Within B3PW91, 4H-SZn (space group P63mc) is found to have a calculated direct band gap of 3.719 eV. In the lab, it shows a band gap of 3.85 eV (4H).

MoPd4 (space group I4/m) was studied in RPA@r²SCAN, where its ΔH_f equals -0.12 eV/atom.

Within r2SCAN, W2CrFe intermetallic (space group Fm-3m) (on the lattice of Ta2CrFe) is found to have an average distance from each atom to its closest neighbor of 2.644 Å and a mean bond length between the W site and its 8 nearest neighbours of 2.644 Å.

Within r2SCAN, SrPt2S3 (space group P41212) is found to have a ΔH_f of -1.10 eV/atom.

Within r2SCAN, TbCoGa (space group Pnma) is found to have a size of the Ga NMR quadrupolar coupling C_Q of 27.5 MHz and a highest-frequency Ga NQR line of 14.5 MHz.

Within r2SCAN, the (2 0 -1) facet of BaGaN (barium gallium nitride) (space group C2/m) (terminated by Ba over Ba) is found to have a vacuum work function of 2.25 eV.

Within HSE06, the (0 1 0) facet of C5A3 (Al6Ca5O14) (terminated by 2 O (out of CaO2) over a half-occupied layer of Al2O2, Ca (out of CaO2) and 2 O, from the bulk band edges) is found to have a CBM depth below vacuum of 1.41 eV.

Within PBEsol, FeNiP (iron nickel phosphide) (space group P-62m) (+3.6% shear strain between [11-20] and [0001]) (remark: without LO-TO splitting) is found to have a maximum zone-center phonon frequency (no LO-TO splitting) of 452 cm^-1.

The (1 1 0) facet of Y3Pt2Si3 (yttrium platinum silicide) (space group Cmcm) (7.8 Å film) was studied in HSE06, where its vacuum work function equals 3.26 eV.

ceria (CeO2) (space group Fm-3m) was studied in r2SCAN, where its volume per atom equals 13.4 Å3/atom. In the lab, it shows a volume of 13.19 Å³/atom (295 K, diffraction).

Within r2SCAN, Zr4CoIr (space group I422) is found to have a relative change in magnetic moment per unit volumetric strain, (dM/M)/(dV/V) of 2.91 and a bulk modulus of 120 GPa.

BCu2GaS4 (space group I-42m) was studied in HSE06, where its calculated bandgap equals 1.90 eV.

ScMgRh5P2 (scandium magnesium rhodium phosphide) (space group P4/mmm) was studied in r2SCAN, where its σ_abs/V for a small spherical nanoparticle in water at λ = 400–700 nm equals 16 μm²/μm³ and its σ_abs/V for a small spherical nanoparticle in water at λ = 700–1350 nm equals 3.6 μm²/μm³.

Within r²SCAN+rVV10, BaAg2Se2 (barium silver selenide) (space group C2/c) is found to have a C46 of -1.5 GPa.

Within r2SCAN, BaMg3Al intermetallic (space group P21/m) is found to have an average QTAIM charge of Ba of 1.01 e, an average QTAIM charge of Mg of 0.71 e and an average QTAIM charge of Al of -3.13 e.

1T-NbSe2 (+1.5% uniaxial strain along [1-100]) was studied in HSE06+D3(BJ), where its lowest zone-center optical phonon frequency (negative if imaginary) equals 158.7 cm^-1.

a monoclinic Bi2In4S9(001)/cubic GaSb(110) junction was studied in r²SCAN+rVV10 with HSE06 band edges, where its valence-band edge of Bi2In4S9 above that of GaSb equals -1.96 eV.

Within r²SCAN+rVV10, Rb4FeSe4 (rubidium iron selenide) (space group P42/nmc) is found to have a D(E_F) of 0.26 per eV per atom.

Ti3Mn (space group Immm) was studied in r²SCAN+DMFT at 600 K with a fixed double counting, where its percentage of magnetic-ion-derived states at the poorer edge of the DMFT gap E_g, reported as 0 if E_g is zero or set by a wide band equals 0.00 % and its mean persistent Mn moment (DMFT) equals 0.08 μ_B.

Within r2SCAN, Ag6SnF12 (silver tin fluoride) (space group R-3) is found to have a volume per atom of 15.1 Å3/atom.

Within r²SCAN + SOC, Hf3Co2Ru intermetallic (space group P4/mmm) is found to have a magnetocrystalline anisotropy energy per unit volume of 0.98 MJ/m³, an anisotropy energy E_ani of 0.30 meV per magnetic atom, a μ₀H_K of 10 T, a dimensionless magnetic hardness (κ) of 4.65, a theoretical limit of the magnetic energy product (BH)_max of 11 kJ/m³ and a μ₀M_spin of 0.24 T.

Within r²SCAN+rVV10, La2ZrSe5 (lanthanum zirconium selenide) (space group Pnma) is found to have a specific heat at constant volume at 298 K of 0.251 J/g·K.

Within WC, delafossite CuLaO2 (space group R-3m) (+3% uniaxial strain along [11-20]) is found to have an energy difference ΔE with respect to the unstrained lattice of 6.091 meV/atom and a uniaxial stress (tension positive) of 3.675 GPa.

Within r2SCAN, K2Ru(SO4)2·6H2O (space group P21/c) is found to have a m_e* of 1.50 m_e.